DFT results

r2SCAN+rVV10 predicts that Cd10P2O4S9F4 (space group P1) has a calculated density of 4.55 g/cm³, an energy above the convex hull of competing phases of 35 meV per atom and a crystal binding energy relative to isolated atoms of 3.58 eV atom⁻¹. r2SCAN gives Al₂RhCo (space group #123) an imaginary part of the dielectric constant due to interband transitions at 0.5 eV of 30, an imaginary part of the dielectric constant due to interband transitions at 0.75 eV of 20, an imaginary part of the dielectric constant due to interband transitions at 1 eV of 21, an imaginary part of the dielectric constant due to interband transitions at 1.25 eV of 18, an imaginary part of the dielectric constant due to interband transitions at 1.5 eV of 18 and an imaginary part of the dielectric constant due to interband transitions at 2 eV of 18. r2SCAN+rVV10 gives Ti₂CsBr₉ (space group #13) a cell volume per atom of 30.8 A^3/atom. r2SCAN+rVV10 gives SnLa₆P₂Se₃ (space group #12) a number of electrons in occupied 5d states per La atom of 2.0, a number of electrons in occupied 4f states per La atom of 0.2, a mean energy of the filled lanthanum 4f states measured from the Fermi level of -2.17 eV, a number of electrons in occupied 5s states per Sn atom of 1.3, a mean energy of the filled tin 5s states measured from the Fermi level of -6.81 eV and a number of electrons in occupied 5p states per Sn atom of 2.9. r2SCAN predicts that TlBi4F13 (space group I-4) has an electron effective mass of 2.40 m_e. r2SCAN+rVV10 gives a-As₀.₃₁Se₀.₂₉Te₀.₂₃Ge₀.₁₇ (remark: a learned potential made the glass) a mass density (ρ) of 4.76 g/cm³. r2SCAN+rVV10 gives Ga₂Rb₄S₅ (space group #2) a cell volume per atom of 28.6 A^3/atom. r2SCAN gives the (11-20) surface of La3AuSiS7 (space group P63) (ending in half a plane of Au2Si2S2 over S) an energy of filled surface states above the top of the valence band of 0.11 eV and a direction-averaged surface stress (tensile positive) of 0.7 N/m. r2SCAN gives CaPb2UO6 (space group P21/c) a cell volume per atom of 15.7 A^3/atom. r2SCAN predicts that AgCaPO₄ (space group #63) has a me*[001] of 0.36 m_e, an electron effective mass me* along the b direction of 0.47 m_e and an electron effective mass me* along the a direction of 0.54 m_e. HISS predicts that Hg2Zn4TeSSe4 (space group C2) has a cell volume per atom of 24.9 A^3/atom. r2SCAN predicts that SnAu₈Pd₂ (space group #12) has a nearest-neighbour Pd–Au distance of 2.82 Å, an Au–Au nearest-neighbor distance of 2.85 Å and a nearest-neighbour Au–Sn distance of 2.92 Å. r2SCAN + SOC gives VPd₃Se₄ (space group #215) a palladium orbital moment m_orb for S ∥ a of 0.008 μB. r2SCAN predicts that Nb2GeC MAX phase (space group P63/mmc) has a plasma frequency ωp of 4.63 eV, a root-mean-square Fermi velocity of 6.03 ×10⁵ m/s, a λ × ρ0 of 14.8 ×10⁻¹⁶ Ω m², a minimum plasma frequency of 4.33 eV, a Drude plasma energy (maximum over directions) of 5.16 eV and a ρ0λ along the best axis of 12.1 ×10⁻¹⁶ Ω m². r2SCAN gives PdSr₈Ge₂ (space group #12) an optical absorption per unit volume of a small spherical particle in water between 400 and 700 nm of 24 μm²/μm³ and an optical absorption per unit volume of a small spherical particle in water between 700 and 1350 nm of 7.8 μm²/μm³. r2SCAN+rVV10 gives Sr₆P₂NS (space group #14) a nearest-neighbour Sr–N distance of 2.58 Å, a nearest-neighbour Sr–S distance of 2.90 Å and a nearest-neighbour Sr–P distance of 3.06 Å. r2SCAN gives IrZr₂CaO₈ (space group #65) a net magnetic moment μ of 0.00 μ_B/atom. r2SCAN gives HfP₄S₁₂ (space group #88) an electron density-of-states effective mass of 3.9 m_e, a conduction-band effective DOS at 300 K of 1.9e+20 cm^-3, a gap to the next-higher conduction band of 0.00 eV, an effective hole mass of 1.9 m_e, a valence-band density-of-states effective mass of 6.4 m_e and an effective density of states in the valence band at 300 K of 4e+20 cm^-3. strained cells' stresses (r2SCAN) gives Te2Se (space group P21/c) (temperature: 300, bands: hse06, carriers: holes, doping: 19) an AMSET input longitudinal modulus of 24 GPa. PBEsol predicts that IrNbTi₂ (space group #40) has a Debye temperature ΘD from the average sound velocity of 344.4 K. r2SCAN + SOC gives DyMoB4 (space group Pbam) (remark: The undoped crystal's own electrons and holes change the coefficient by 10 μV/K or more up to 10¹⁸ per cm³ at 300 K, up to 10¹⁹ at 600 K and up to 10²⁰ at 900 K, and the second set's often at heavier doping and lower temperature too. Those values, of which some even have their sign reversed, hang on the gap, and on giving electrons and holes the same relaxation time. r2SCAN usually makes a gap too narrow. In the DFT code and without spin-orbit coupling, HSE06 gives these bands a gap of 0.49 eV) a Seebeck coefficient Sc of the undoped material at 300 K of 235 μV K⁻¹, a Seebeck coefficient Sc of the undoped material at 600 K of 149 μV K⁻¹ and a Seebeck coefficient Sc of the undoped material at 900 K of 101 μV K⁻¹. r2SCAN predicts that Pt₅Fe₄W (space group #123) has a bulk modulus K of 231 GPa. Experiment gives Bi2Mg3 (P-3m1) a = 4.675, c = 7.416 Å (α (low-temperature), La2O3 type). MS2 predicts that α-Bi₂Mg₃ (space group #164) has an a of 4.662 Å and a cell parameter along the c axis of 7.323 Å. HSE06 predicts that a (001)-oriented Mg₂TeSe surface (space group #122) (outermost layer half a plane of Mg, subsurface TeSe, from the bulk band edges) has a surface electron affinity χ of 3.62 eV. r2SCAN predicts that Ca2Pd2CoNiP4 (space group C222) has a min. optical phonon freq. at Γ (imag. as negative) of 101.0 cm^-1. HSE06 + SOC predicts that electron transport in defect chalcopyrite Al₂ZnTe₄ has a Seebeck coefficient S at T = 300 K and doping concentration 1e+18 cm⁻³ of -402 μV K⁻¹, a Seebeck coefficient S at T = 300 K and doping concentration 1e+19 cm⁻³ of -224 μV K⁻¹, a Seebeck coefficient S at T = 300 K and doping concentration 1e+20 cm⁻³ of -116 μV K⁻¹ and a Seebeck coefficient S at T = 300 K and doping concentration 1e+21 cm⁻³ of -45 μV K⁻¹. r2SCAN with HSE06 band edges gives interstitial Cd in CdZn3O4 (space group Pmn21) (remark: further charges may be stable) a (2+/1+) CTL above the VBM of 1.89 eV, a (2+/1+) CTL below the CBM of 0.09 eV, a (1+/0) CTL above the VBM of 1.96 eV and a (1+/0) CTL below the CBM of 0.02 eV. Experiment gives unstrained InAgSe2 (I-42d) a band gap of 1.24 eV (single crystal, 80 K, optical absorption edge). PBEsol predicts that InAgSe₂ (space group #166) (+1% uniaxial strain along [11-20]) has a calculated electronic band gap of 0.00 eV. r2SCAN+rVV10 with HSE06 band edges predicts that hydrogen at an interstitial site (Hᵢ) in DyNa₃Cl₆ (space group #14) (in the growth that favours it most) has a defect formation energy with EF halfway between the VBM and CBM of 1.98 eV. r2SCAN+U predicts that WMnCuO₆ (space group #102) has a number of electrons in occupied 3d states per Cu atom of 9.1, a normalized first moment of the occupied Cu 3d projected density of states about the VBM of -3.75 eV, a number of electrons in occupied 3d states per Mn atom of 4.8, a normalized first moment of the occupied Mn 3d projected density of states about the VBM of -4.57 eV, a number of electrons in occupied 5d states per W atom of 3.0 and a normalized first moment of the occupied W 5d projected density of states about the VBM of -5.09 eV. r2SCAN+rVV10 predicts that AgPdBa₄ (space group #15) has a cell volume per atom of 47.0 A^3/atom. In the lab, CaV2O6 (C2/m) shows a = 10.049, b = 3.671, c = 7.033 Å (powder XRD, on the paper's own axes). PBEsol predicts that CaV2O6 (space group C2/m) has a calculated density of 2.937 g/cm³, a mean nearest-neighbour distance of 1.772 Å, an a of 10.59 Å, a unit cell dimension b of 3.614 Å, a cell parameter along the c axis of 7.165 Å and an angle β between the conventional lattice vectors a and c of 101.2 degrees.